First-principles data

ordered W0.75Mo0.25S2 [P-6m2], V_W, Wyckoff position 1a (0, 0, 0) / r²SCAN+rVV10 with HSE06 band edges / number of unpaired electrons per defect of charge 0: 0.00 / number of unpaired electrons per defect of charge -1: 1 / number of unpaired electrons per defect of charge -2: 0.00
F2MoO [Immm] / r²SCAN+U+rVV10 / compression modulus: 80 GPa
palladium disulfide [C2/c], temperature: 600, carriers: electrons, doping: 19 / r²SCAN's bands with HSE06's correction to the gap (with spin-orbit coupling) / calculated band-gap energy (incl. SOC): 1.09 eV [experiment: PdS2 (Pbca): band gap = 0.8 eV (powder, upper end of quoted experimental range 0.7-0.8 eV)]
wurtzite zinc oxide [P63mc], F_O-Sn_Zn / HSE06 / (+3/+1) transition level above the valence band: 1.43 eV / (+3/+1) transition level below the conduction band: 1.11 eV
Ti2S [P63/mmc] / HISS / volume: 15.5 Å³/atom [experiment: Ti2S (Pnnm): volume = 14.72 Å³/atom (diffraction)]
ZnAl2Te4 [I-4], Te on Al's site, site 2b at 0 0 0.5 / r²SCAN+rVV10 with HSE06 band edges (remark: further charges may be stable) / emission bandwidth at 300 K for hole capture by a center of charge -1: 0.26 eV
Sr5Bi3H [I4/mcm] / r²SCAN+SOC / valence-band spin splitting: 0.00 meV / linear spin-splitting coefficient for holes: 0.00 eV Å / SOC-induced conduction-band spin splitting: 0.00 meV / spin-splitting strength α in the conduction band: 0.00 eV Å
CsSe3Te [P21/c] / HSE06 / calculated E_gap: 1.28 eV